PBEsol run on Mg2SiGeSe6 [R3] finished: elastic constant C33 = 97.58 GPa, elastic constant C44 = 22.58 GPa, Poisson's ratio (Hill average) = 0.317, longitudinal speed of sound in a polycrystal = 4.557 km/s, transverse speed of sound in a polycrystal = 2.360 km/s, elastic Debye temperature = 282.5 K
optB88-vdW run on Re2C [P63/mmc] finished: elastic constant C33 = 922 GPa, elastic constant C44 = 243 GPa, elastic constant C66 = 243 GPa
SCAN run on TbVO4 [I41/amd] finished: elastic constant C33 = 328 GPa, elastic constant C44 = 48.2 GPa, elastic constant C66 = 16.5 GPa [experiment: C66 13.1 GPa]
PBEsol run on Pd2Mg3 [P-3m1] finished: elastic constant C33 = 138.6 GPa, elastic constant C44 = 30.85 GPa, Poisson's ratio (Hill average) = 0.315, longitudinal speed of sound in a polycrystal = 4.784 km/s, transverse speed of sound in a polycrystal = 2.485 km/s, elastic Debye temperature = 313.2 K
PBEsol run on LaCuO2 [P63/mmc] finished: elastic constant C33 = 206.8 GPa, elastic constant C44 = 10.43 GPa, Poisson's ratio (Hill average) = 0.388
PBEsol run on WCuAl4 [I4/mmm] finished: elastic constant C33 = 288.5 GPa, elastic constant C44 = 80.54 GPa, Drude plasma energy (mean over directions) = 4.413 eV, Drude plasma energy (in the basal plane) = 4.208 eV, Drude plasma energy (along c) = 4.796 eV, resistivity times mean free path, ρλ (mean over directions) = 24.02 10⁻¹⁶ Ω m²
r²SCAN+rVV10 run on LiGdF4 [I41/a] finished: elastic constant C33 = 166 GPa, elastic constant C44 = 38.5 GPa, elastic constant C66 = 23.8 GPa
r2SCAN run on rock-salt KCl [Fm-3m] finished: elastic constant C33 = 46.3 GPa, elastic constant C44 = 6.5 GPa, elastic constant C66 = 6.5 GPa [experiment: C44 6.28 GPa (single crystal)]
PBE0 run on cubic Laves phase YAl2 finished: elastic constant C33 = 193 GPa, elastic constant C44 = 69.1 GPa, elastic constant C66 = 69.1 GPa
PBEsol run on TaNbSn4 [I422] finished: elastic constant C33 = 195.4 GPa, elastic constant C44 = 54.60 GPa, Poisson's ratio (Hill average) = 0.272, longitudinal speed of sound in a polycrystal = 4.470 km/s, transverse speed of sound in a polycrystal = 2.502 km/s, elastic Debye temperature = 296.6 K
HSE06 run on Zr3MoRu2 [P4/mmm] finished: elastic constant C33 = 339.9 GPa, elastic constant C44 = 60.73 GPa, Poisson's ratio (Hill average) = 0.320, longitudinal speed of sound in a polycrystal = 5.642 km/s, transverse speed of sound in a polycrystal = 2.902 km/s, elastic Debye temperature = 372.6 K
PBEsol run on Ti4InSnC2 [P-6m2] finished: elastic constant C33 = 271.0 GPa, elastic constant C44 = 100.7 GPa, Poisson's ratio (Hill average) = 0.207, longitudinal speed of sound in a polycrystal = 6.664 km/s, transverse speed of sound in a polycrystal = 4.052 km/s, elastic Debye temperature = 545.2 K
PBEsol run on CuNb2Sb3 [P-4m2] finished: elastic constant C33 = 247.1 GPa, elastic constant C44 = 86.85 GPa, Poisson's ratio (Hill average) = 0.246, longitudinal speed of sound in a polycrystal = 5.273 km/s, transverse speed of sound in a polycrystal = 3.059 km/s, elastic Debye temperature = 376.7 K
PBEsol run on K2CuAuC4 [P4/mmm], on the lattice of Rb2CuAuC4 finished: elastic constant C33 = 364.8 GPa, elastic constant C44 = 1.05 GPa, Poisson's ratio (Hill average) = 0.268
r²SCAN+rVV10 run on Sr(NO3)2 [Pa-3] finished: elastic constant C33 = 53.2 GPa, elastic constant C44 = 22.0 GPa, elastic constant C66 = 22.0 GPa [experiment: C44 15.9 GPa (293 K, ultrasonic)]
PBEsol run on RuRh2Al3 [P-3m1] finished: elastic constant C33 = 389.0 GPa, elastic constant C44 = 126.8 GPa, Poisson's ratio (Hill average) = 0.255, longitudinal speed of sound in a polycrystal = 6.868 km/s, transverse speed of sound in a polycrystal = 3.941 km/s, elastic Debye temperature = 553.1 K
MS2 run on ZrB12 [Fm-3m] finished: elastic constant C33 = 478 GPa, elastic constant C44 = 273 GPa, elastic constant C66 = 273 GPa [experiment: C44 265 GPa (low-temperature measurement)]
vdW-DF-cx run on SrGeO3 [Pm-3m] finished: elastic constant C33 = 314 GPa, elastic constant C44 = 151 GPa, elastic constant C66 = 151 GPa
PBEsol run on MgScBi [P4/nmm] finished: elastic constant C33 = 109.2 GPa, elastic constant C44 = 15.00 GPa, Poisson's ratio (Hill average) = 0.295, longitudinal speed of sound in a polycrystal = 3.528 km/s, transverse speed of sound in a polycrystal = 1.904 km/s, elastic Debye temperature = 216.8 K
BLYP run on chalcopyrite AgGaS2 finished: elastic constant C33 = 65.2 GPa, elastic constant C44 = 28.4 GPa, elastic constant C66 = 29.9 GPa [experiment: C33 75.8 GPa (chalcopyrite, Brillouin scattering), C44 24.1 GPa (tetragonal, single crystal, 298 K), C66 31.4 GPa (average of published measurements)]
PBEsol run on Mg2Ga2O5 [R3m] finished: elastic constant C33 = 256.5 GPa, elastic constant C44 = 46.92 GPa, Poisson's ratio (Hill average) = 0.369, longitudinal speed of sound in a polycrystal = 6.973 km/s, transverse speed of sound in a polycrystal = 3.175 km/s, elastic Debye temperature = 479.8 K
PET-OMat-S (machine-learned potential) run on ZnAlSbSe [R3m], on the lattice of CdAlSbSe finished: elastic constant C33 = 73.35 GPa, Poisson's ratio (Hill average) = 0.190, longitudinal speed of sound in a polycrystal = 3.820 km/s, transverse speed of sound in a polycrystal = 2.363 km/s, elastic Debye temperature = 249.9 K
PBEsol run on WMo3C4 [P-6m2] finished: elastic constant C33 = 917.0 GPa, elastic constant C44 = 286.6 GPa, Poisson's ratio (Hill average) = 0.218, longitudinal speed of sound in a polycrystal = 8.341 km/s, transverse speed of sound in a polycrystal = 5.008 km/s, elastic Debye temperature = 760.8 K
r2SCAN run on rutile HfO2 [P42/mnm] finished: elastic constant C33 = 506.7 GPa, elastic constant C44 = 113.2 GPa, Poisson's ratio (Hill average) = 0.294 [experiment: HfO2 (phase not stated): Poisson's ratio 0.2]